| Compound | Space group | Case | Theory | Remark | Calculated band gap [eV] | observed |
|---|---|---|---|---|---|---|
| monoclinic In<sub>4</sub>N<sub>3</sub>P | #8 | - | PBEsol+D3 | - | 0.00 | - |
| orthorhombic Ti<sub>2</sub>W<sub>10</sub>Al<sub>3</sub>Cu | #42 | - | vdW-DF-C09 | - | 0.00 | - |
| Cu2Ga2S3Se | R3m | - | rVV10 | - | 0.00 | CuGaS1.5Se0.5 (alloy, I-42d): band gap = 2.29 eV (experimental value quoted from Samanta) |
| Rh3PtAl4 | Pmmm | - | HSE06 | - | 0.00 | - |
| LaInZnTe3 | No. 63 | - | PBEsol | - | 0.89 | - |
| monoclinic Ba<sub>4</sub>SI<sub>4</sub> | #12 | - | r2SCAN+rVV10 | - | 0.00 | - |
| Ba2PuAmO6 | Immm | - | r2SCAN+U | - | 0.60 | - |
| triclinic Bi<sub>6</sub>MgO<sub>4</sub>(AsO<sub>4</sub>)<sub>4</sub> | #2 | - | HSE06 | - | 4.71 | - |
| orthorhombic Sc<sub>2</sub>TaRu<sub>3</sub> | #65 | - | r2SCAN | - | 0.00 | - |
| Co10SiGe | Imm2 | - | HISS | doubtful: the cell isn't fully relaxed | 0.00 | - |
| hexagonal hafnium(IV) telluride | #186 | +2% biaxial strain in the (0001) plane | HSE06 | - | 0.34 | - |
| C6H4AgN5 | No. 2 | - | HSE06 | - | 4.01 | - |
| triclinic CrVO<sub>3</sub> | #1 | - | HSE06 | - | 2.62 | - |
| KNaCdSnS4 | I-4 | I-4 order with 100% unlike pairs | PBE0 | - | 3.72 | - |
| monoclinic Ca<sub>2</sub>W<sub>3</sub>O<sub>8</sub> | #8 | - | GW (G0W0 from r2SCAN) | - | 2.16 | - |
| monoclinic Sc<sub>6</sub>Te<sub>2</sub>Se | #12 | (010)-oriented surface, 5.7 Å film | r2SCAN | - | 0.00 | - |
| triclinic CdZnSn<sub>2</sub>O<sub>6</sub> | #2 | - | HSE06 | - | 3.01 | - |
| Sb1.917Rh0.083Te3 | R-3m | random alloy | HSE06 | - | 0.53 | - |
| rhombohedral B<sub>3</sub>N<sub>3</sub>Cl<sub>6</sub> | #146 | - | HSE06 | - | 4.13 | - |
| rhombohedral yttrium oxide iodide | #166 | +1.2% biaxial strain in the (0001) plane | LDA | - | 2.11 | - |
| rhombohedral Sb<sub>3</sub>Te<sub>2</sub> | #166 | - | r2SCAN+rVV10 | - | 0.00 | - |
| monoclinic Bi<sub>2</sub>MnScO<sub>6</sub> | #15 | - | HSE06 | - | 3.32 | - |
| rhombohedral rubidium dibromoiodate | #166 | +1.2% uniaxial strain along [0001] | PBEsol | - | 1.91 | - |
| CsYIn2Br6 | R3 | - | HSE06 | - | 3.82 | - |